First-principles data

compound	symmetry	case	method	remark	result	measured
Al1 Na1 Te2	I-42d	-	mBJ	-	computed TB-mBJ direct–fundamental bandgap difference ΔEg 0.11 eV	-
O6 Si2 Ti1	C2	-2% equibiaxial strain in (001)	HSE06	-	computed bandgap energy 6.03 eV	-
Ba1 Dy2 Ni1 O5	Pnma	-	r²SCAN+U	-	average volume per atom 13.6 Å³ per atom	Ba1 Dy2 Ni1 O5 (Immm): volume = 13.75 Å³/atom (diffraction)
Zr2Ag	I4/mmm	+1.5% biaxial strain in the (001) plane, other dimensions held	EAM (force field)	doubtful: it relaxed to a cell whose proportions differ from the given one's by over 8%	lowest optical phonon frequency at Γ (imaginary shown as negative) 135.6 1/cm	-
PtI2	C2/m	-	r²SCAN+D4	-	average volume per atom 34.8 Å³ per atom	-
AlSnO(BO3)	Pnma	-	HSE06	-	computed bandgap energy 3.52 eV	band gap = 3.73 eV (powder, UV/Vis diffuse reflectance)
In1 N3 Sc2	I4/mmm	-	PBE0	-	computed minimum direct band gap 2.331 eV	-
cubic AlAs	-	at p = 2 GPa	PBE+D3	-	electron effective mass m* 0.31 m_e	AlAs (zincblende, F-43m) at ambient pressure: electron mass = 0.35 m_e (300 K)
C2 La1 Ni1	Amm2	-	r²SCAN	-	signed distance to the hull of all other phases (positive above) -33 meV atom⁻¹; Fermi-level density of states 0.51 per eV per atom	-
half-Heusler MgCuBi	F-43m	-	r²SCAN+rVV10	-	energy width ΔE of the transparent range above the lowest plasmon resonance 0.00 eV; spectral width of the hyperbolic region 0.00 eV; chroma C* 12; color coordinate L* 75; CIELAB a* 0.00; colour coordinate b* -12	-
Ga1 H1 Sn1 Sr1	P3m1	-	PBEsol	without LO-TO splitting	highest Γ-point phonon frequency 1191 1/cm	-
chalcopyrite BeCN2	I-42d	-	r²SCAN	-	ρ 3.34 g cm⁻³; E_coh per atom 5.71 eV/atom	-
As3 Co2 Mn3 Rh1	Amm2	-	r²SCAN	-	average volume per atom 13.8 Å³ per atom	-
NbSiC2	P63mc	(11-20) surface, 8.0 Å film	r²SCAN	doubtful: it includes the strain energy of another functional's geometry	E_surf 1.81 J/m2	-
FeB-type LaSi	-	-	PET-OMAD-S (machine-learned potential)	-	Hill-averaged shear modulus GH 31.83 GPa; Young's modulus (Voigt–Reuss–Hill average) 82.29 GPa; ν_VRH 0.293; aggregate compressional wave velocity VP 4.406 km s⁻¹; polycrystalline transverse sound velocity 2.385 km s⁻¹; ΘD (elastic) 271.8 K	Debye temperature = 317 K (ceramic, calorimetric, heat capacity)
CuBrCl	Cm	-	r²SCAN+rVV10	-	ΔEf -0.61 eV/atom	-
half-Heusler MgNiSb	F-43m	-	PET-OMAD-S (machine-learned potential)	-	average volume per atom 18.1 Å³ per atom	-
C2 Hf1 Ta1	P4/mmm	superlattice with 1/1 periodicity	PET-OMat-S (machine-learned potential)	-	average volume per atom 11.8 Å³ per atom	-
Ba2 Ir1 O6 Ta1	Fm-3m	-	derived from perturbation theory for the dielectric response (r²SCAN)	-	largest principal refractive index 2.45; largest principal value of Z*(Ta) 8.30 e	-
ScB2C2	P4/mbm	-	PET-OMAD-S (machine-learned potential)	-	ΔEf -0.42 eV/atom	-
Ge1 Li1	I41/amd	-	r²SCAN	-	net spin moment 0.00 μB/atom	-
Au1 S7 Sn1 Tb3	P63	-	r²SCAN	4f levels left out	computed bandgap energy 1.97 eV	-
Si1 Sn1	Pmma	-3% [010] uniaxial strain	r²SCAN	doubtful: the k-mesh, or the interpolation on it, may be too coarse	lowest optical phonon frequency at Γ (imaginary shown as negative) -46.43 1/cm	-
In1 N2 Sc1	R-3m	-	PBEsol	-	electron effective mass m* 0.69 m_e	-
Ba1 Ca3 Se4	Pm-3m	-	HSE06	-	computed bandgap energy 2.86 eV	-
B4 Ir3 Pb1 Rh1	P-1	-	PBE	-	ρ 13.07 g cm⁻³; signed distance to the hull of all other phases (positive above) 75 meV atom⁻¹; E_coh per atom 6.34 eV/atom; Fermi-level density of states 0.33 per eV per atom	-
Hg2 O4 W1	P2/c	-	r²SCAN+rVV10	-	ρ 8.24 g cm⁻³; signed distance to the hull of all other phases (positive above) 86 meV atom⁻¹; E_coh per atom 4.47 eV/atom	-
Li2SnO2	P21/m	-	optB86b-vdW	-	ρ 3.97 g cm⁻³; signed distance to the hull of all other phases (positive above) 136 meV atom⁻¹	-
B6 Lu2 Ni3	Cmmm	-	r²SCAN	-	ΔEf -0.63 eV/atom	-
Hg2 Na1 Sr1	P4/mmm	-	r²SCAN	-	ρ 7.61 g cm⁻³; signed distance to the hull of all other phases (positive above) 40 meV atom⁻¹; E_coh per atom 1.34 eV/atom; Fermi-level density of states 0.65 per eV per atom	-
B2 RuGa	Pm-3m	at 3 GPa	PBEsol	-	electron-phonon resistivity at 300 K 10.5 μΩ-cm	-
Al5 Mo1 Ta1 Ti1	P4/mmm	-	r²SCAN	-	ΔEf -0.29 eV/atom	-